DFT results

crystal, symmetry, functional, remark, result, measured
BF3, P63/m, hybrid DFT (HSE06), -, calculated Eg^dir 11.07 eV, -
SrGeO3, Pm-3m, r²SCANh, -, calculated Eg^dir 2.72 eV; mass density 6.35 g cm⁻³; formation energy with respect to competing phases 81 meV atom⁻¹, "smallest direct gap = 3.5 eV (cubic perovskite); SrGeO3 (triclinic, P-1): density = 4.47 g/cm³ (direct density measurement)"
LiNdSeS, R3m, hybrid DFT (HSE06), 4f levels left out, calculated Eg^dir 3.36 eV; calculated band-gap energy (incl. SOC) 2.35 eV, -
B14Se5, C2, hybrid DFT (HSE06), -, calculated Eg^dir 2.77 eV, -
AcCd3N3, P63/mmc, hybrid DFT (HSE06), -, calculated Eg^dir 0.14 eV; mass density 8.36 g cm⁻³, -
manganese fluoride MnF4, Fdd2, hybrid DFT (HSE06), -, calculated Eg^dir 4.02 eV, -
strontium cadmium oxide SrCd2O3, P-3m1, hybrid DFT (HSE06), -, calculated Eg^dir 2.26 eV; mass density 7.03 g cm⁻³; formation energy with respect to competing phases 26 meV atom⁻¹, -
thallium silver iodide TlAgI2, I4/mcm, HSE06+D3, -, calculated Eg^dir 1.86 eV; calculated band-gap energy (incl. SOC) 1.56 eV; mass density 7.43 g cm⁻³; formation energy with respect to competing phases -8 meV atom⁻¹, -
Ra2SI2, P-3m1, hybrid DFT (HSE06), -, calculated Eg^dir 4.11 eV, -
Ba2TiPoO6, Pmmn, hybrid DFT (HSE06), -, calculated Eg^dir 3.67 eV; mass density 6.98 g cm⁻³; formation energy with respect to competing phases 36 meV atom⁻¹, -
barium magnesium plutonium oxide Ba2MgPuO6, Fm-3m, hybrid DFT (HSE06), -, calculated Eg^dir 2.72 eV, -
YAl2SbSe6, Pm, r²SCAN+rVV10, -, calculated Eg^dir 1.71 eV, -
PtRuSiS3, P21, hybrid DFT (HSE06), -, calculated Eg^dir 1.32 eV, -
rhombohedral KIO3, R3m, hybrid DFT (HSE06), -, calculated Eg^dir 3.95 eV; calculated band-gap energy (incl. SOC) 3.76 eV; mass density 3.85 g cm⁻³; formation energy with respect to competing phases 7 meV atom⁻¹, "KIO3 (P1): optical gap = 4.02 eV (single crystal, 298 K, optical absorption edge), density = 3930 kg/m³, or 3.93 g/cm³ (305 K)"
lanthanum gold antimonide La3Au3Sb4, I-43d, hybrid DFT (HSE06), -, calculated Eg^dir 1.02 eV, "smallest direct gap = 0.7 eV (polycrystal, optical reflectivity)"
potassium actinium bromide K3AcBr6, C2/m, r²SCAN0, -, calculated Eg^dir 6.50 eV; mass density 3.31 g cm⁻³; formation energy with respect to competing phases 61 meV atom⁻¹, -
barium indium phosphide Ba3In2P4, C2/c, hybrid DFT (HSE06), -, calculated Eg^dir 1.82 eV, -
cesium titanium bromide Cs2TiBr6, Fm-3m, hybrid DFT (HSE06), -, calculated Eg^dir 2.78 eV, -
BiSb3S6, Pmc21, hybrid DFT (HSE06), -, calculated Eg^dir 1.83 eV, -
actinium tin bromide AcSn2Br7, P21/m, hybrid DFT (HSE06), -, calculated Eg^dir 3.04 eV, -
InSbO4, P-421m, r²SCANh, -, calculated Eg^dir 2.50 eV; mass density 6.89 g cm⁻³; formation energy with respect to competing phases 14 meV atom⁻¹, InSbO4 (monoclinic): density = 6.89 g/cm³
S2O2Cl5, R3, r²SCAN+D4, -, calculated Eg^dir 2.70 eV, -
GeSiS4, P-42c, hybrid DFT (HSE06), -, calculated Eg^dir 2.18 eV, -
ZnW2O5Cl4, I-4m2, hybrid DFT (HSE06), -, calculated Eg^dir 1.45 eV, -
Tl2PbGeI6, R3, hybrid DFT (HSE06), -, calculated Eg^dir 2.01 eV, -
cubic double perovskite Ba2ZnWO6, -, hybrid DFT (HSE06), -, calculated Eg^dir 4.56 eV, -
Bi2CdSe3Cl2, C2/m, DFT (r2SCAN), -, calculated Eg^dir 1.13 eV, -
Hg2Zn2(SO4)3, C2/c, hybrid DFT (HSE06), -, calculated Eg^dir 4.23 eV, -
BaSrTi2O6, R3m, hybrid DFT (HSE06), -, calculated Eg^dir 3.72 eV, "BaSrTi2O6 (alloy, Pm-3m): smallest direct gap = 3.96 eV (film, optical transmittance)"
bismuth chloride BiCl3, P6322, hybrid DFT (HSE06), -, calculated Eg^dir 3.61 eV, -
CdZnSi2As4, I-4, hybrid DFT (HSE06), -, calculated Eg^dir 1.77 eV, -
Li2Si2O5, Ccc2, hybrid DFT (HSE06), -, calculated Eg^dir 7.28 eV, -